Calculated properties

CsSrInCl6 (P312, No. 149) | r2SCAN+D3(BJ) (remark: without LO-TO splitting) | highest-frequency Γ mode without LO–TO splitting: 265 cm^-1
ZrCu2In (Fm-3m) | PET-OMAD-S (machine-learned potential) (remark: without LO-TO splitting) | highest-frequency Γ mode without LO–TO splitting: 191 cm^-1
KVOF3 (Pnma, No. 62) | r2SCAN+U (remark: without LO-TO splitting) | highest-frequency Γ mode without LO–TO splitting: 1061 cm^-1
C6H14N4 (C2/c, No. 15) | r2SCAN+rVV10 (remark: without LO-TO splitting) | highest-frequency Γ mode without LO–TO splitting: 3111 cm^-1
TiHfIr2 (P4/mmm, No. 123) | DFT (PBEsol) (remark: without LO-TO splitting) | highest-frequency Γ mode without LO–TO splitting: 297 cm^-1
Y2Cu3Si (R-3m, No. 166) | DFT (PBEsol) (remark: without LO-TO splitting) | highest-frequency Γ mode without LO–TO splitting: 264 cm^-1
GaGe3C3N (Pm, No. 6) | DFT (PBEsol) (remark: without LO-TO splitting) | highest-frequency Γ mode without LO–TO splitting: 769 cm^-1
α-ThSi2-type LaGe2 (I41/amd), +1.5% uniaxial strain along [001] | PET-MAD-S 1.6 (machine-learned potential) (remark: without LO-TO splitting) | highest-frequency Γ mode without LO–TO splitting: 199 cm^-1
beta-MoSi2 (P6_222, No. 180), +2.4% (10-10) biaxial strain | r2SCAN meta-GGA (remark: without LO-TO splitting) | highest-frequency Γ mode without LO–TO splitting: 397 cm^-1; vs experiment: unstrained MoSi2 (I4/mmm): highest zone-centre phonon = 440 cm⁻¹ (Raman scattering)
Ta2NbW3C3 (P3m1) | PET-OMat-S (machine-learned potential) (remark: without LO-TO splitting) | highest-frequency Γ mode without LO–TO splitting: 653 cm^-1
BaSrLaRuO6 (R3, No. 146), +1.5% [11-20] uniaxial strain | r2SCAN meta-GGA (remark: not the ground state; without LO-TO splitting) | highest-frequency Γ mode without LO–TO splitting: 724 cm^-1
Ta4Mo (R-3m, No. 166) | DFT (PBEsol) (remark: without LO-TO splitting) | highest-frequency Γ mode without LO–TO splitting: 208 cm^-1
Ba3AlO (Pm-3m, No. 221) | DFT-LDA (remark: without LO-TO splitting) | highest-frequency Γ mode without LO–TO splitting: 177 cm^-1
beta-ZrSi (Cmcm) | HISS (remark: without LO-TO splitting) | highest-frequency Γ mode without LO–TO splitting: 414 cm^-1
NbRu2Zn (Fm-3m, No. 225), under 10 GPa pressure | HISS (remark: without LO-TO splitting) | highest-frequency Γ mode without LO–TO splitting: 232 cm^-1
Ba2IrZnN (P4/mmm, No. 123), +2% [110] uniaxial strain | MACE-MPA-0 (machine-learned potential) (remark: without LO-TO splitting) | highest-frequency Γ mode without LO–TO splitting: 454 cm^-1